According to r2SCAN shifted to the HSE06 gap, monoclinic CrPaS4 (C2/c) has a calculated absorption onset relative to the band gap of 0.20 eV, an E_onset (direct absorption, α = 10/μm) of 2.74 eV, an α_dir(589 nm) of 0.00 per μm and an ideal solar cell efficiency for a 0.5 μm thick absorber with direct absorption only of 15.3 %.

According to r2SCAN, tetragonal AuPd6Zn2 (P4_2/mnm) has a bare plasma frequency ωpl of 3.95 eV, a square root of the mean-square Fermi velocity of 3.90 ×10⁵ m/s, a product of resistivity and mean free path of 17.2 ×10⁻¹⁶ Ω m², a minimum unscreened plasma frequency of 2.84 eV, a maximum Drude plasma frequency of 4.40 eV and a resistivity–mean free path product along the best axis of 15.0 ×10⁻¹⁶ Ω m².

According to r2SCAN, orthorhombic CrNb14Ti (Cmmm) has a cell volume per atom of 17.7 Å^3/atom.

At the r2SCAN level, MgSO3 (Pnma) shows an energy spacing of the two uppermost valence bands of 0.00 eV.

At the r2SCAN level, Rh4PdBe5 (P4/mmm) shows a width of the hyperbolic frequency range of 0.00 eV and an average interband ε₂ between 800 and 2500 nm of 24.

At the r2SCAN level, Bi2Ga2Al2O9 (Pbam) shows an Al rms displacement from equilibrium along a, ⟨u_a²⟩^(1/2), at 298 K of 0.065 Å, a root mean square displacement (RMSD) of Al along the crystallographic b axis at 298 K of 0.064 Å, an rms vibrational amplitude of aluminum in the c direction at 298 K of 0.067 Å, an O rms displacement from equilibrium along a, ⟨u_a²⟩^(1/2), at 298 K of 0.084 Å, a root mean square displacement (RMSD) of O along the crystallographic b axis at 298 K of 0.081 Å and an rms vibrational amplitude of oxygen in the c direction at 298 K of 0.084 Å.

According to r2SCAN, tetragonal EuGeLi2S4 (I-42m) has a max. atomic-sphere spin moment ms of 6.87 μB.

At the r2SCAN+U level, monoclinic CoFeMnO12P3 (Pm) shows an E_above_hull of 30 meV per atom and a ρ of 3.69 g/cm^3.

According to r2SCAN, monoclinic BaGe3O9Rb4 (C2) has an E_above_hull of 0.0 meV per atom, a cohesive energy Ec of 4.57 eV/atom and a ρ of 4.46 g/cm^3.

According to BLYP, inverse spinel Fe2NiO4 (Imma) (remark: in the model cell's axes, which needn't be the real crystal's) has an elastic constant C11 of 249 GPa, an elastic constant C12 of 101 GPa, an elastic constant C13 of 121 GPa, an elastic constant C33 of 230 GPa, an elastic constant C44 of 69.1 GPa and an elastic constant C66 of 49.9 GPa.

According to r2SCAN, CoNiPd2 (P4/mmm) has an optical dielectric constant (real part, 633 nm) of -17 and an absorptive part ε2 of the complex permittivity for 633 nm light of 23.

At the r2SCAN level, WCo2Ni (I4/mmm) shows a R(450 nm) of 62 %, a R(550 nm) of 58 %, a R(633 nm) of 55 % and a R(650 nm) of 55 %.

At the r2SCAN level, hexagonal InLa3 (P6_3/mmc) shows a width of the hyperbolic frequency range of 0.00 eV and an average interband ε₂ between 800 and 2500 nm of 42.

According to r2SCAN+rVV10, Rb4CeAc3S8 (R-3m) has a magnetisation μ0M of 0.023 T.

According to r2SCAN with HSE06 band edges, a film of Pb on ZnTe(110) (remark: this method failed a lab check: a barrier's change between two contacts on one III–V crystal; this method failed a lab check: a barrier's change between two nitrides or other such compounds on Si or Ge) has an n-type Schottky barrier of 1.18 eV and a p-type Schottky barrier of 0.78 eV.

According to r2SCAN, tetragonal Ga2MnNi (P4/mmm) has a manganese 3d density of states at the Fermi energy per eV per manganese atom of 0.60, a nickel 3d density of states at the Fermi energy per eV per nickel atom of 0.53, a gallium 4s density of states at the Fermi energy per eV per gallium atom of 0.033 and a gallium 4p density of states at the Fermi energy per eV per gallium atom of 0.22.

At the HSE06 level, trigonal Bi2LaLi3 (P-3m1) shows a cell volume per atom of 24.2 Å^3/atom. As measured, Bi2LaLi3 (P-3m1) has a volume of 24.06 Å³/atom (200 K, diffraction).

According to r2SCAN+rVV10, I4/mmm Rb2HgO2(001) on Pm-3m BaSnO3(100), fit 2 has a work of separation W_sep of 0.490 J m⁻², a shortest nearest-neighbour distance across the interface of 2.07 Å and an interface dipole potential of -2.08 eV.

According to r2SCAN, cubic LaO6OsRa2 (Fm-3m) (+2% isotropic strain within the (001) plane) has a maximum local spin moment of 2.151 μB, a 50th-percentile optical transition energy of 7.338 eV, an energy relative to the unstrained structure of 10.66 meV per atom and an average of the two in-plane principal stresses (tension taken as positive) of 5.239 GPa.

According to mBEEF, yttrium replacing tantalum (YTa) (site 1 of 2) in 6R-Se2Ta (R3m) (substituted fraction x = 1/8) (remark: doubtful: it includes the strain energy of another functional's geometry) has a substitution energy E_sub of -1.81 eV.

At the r2SCAN+U+rVV10 level, monoclinic Cl6CuKV (C2) shows a mh* at 7° from [10−1] of 3.6 mₑ and a mh* at 6° from [101] of 14 mₑ.

At the r2SCAN+rVV10 level, monoclinic F5H9N3Ta (P2_1/c) shows a Vzz(Ta) of -16.4 ×10²¹ V/m², an electric field gradient asymmetry η at the tantalum nucleus of 0.41, a Ta quadrupolar coupling constant CQ (absolute value) of 1254 MHz and a highest Ta NQR frequency of 264 MHz.

According to r2SCAN, monoclinic Se5SiY6 (C2/m) has a colour parameter L* of 50, a CIE a* of -9, a b* (CIELAB color) of -7 and a CIELAB chroma of 11.

At the r2SCAN+rVV10 with HSE06 band edges level, an indium vacancy defect (VIn) in tetragonal AlIn2Sb3 (I-4m2) shows a (2-/3-) thermodynamic transition level above the valence band edge of 0.56 eV and a (2-/3-) thermodynamic transition level below the conduction band edge of 0.38 eV.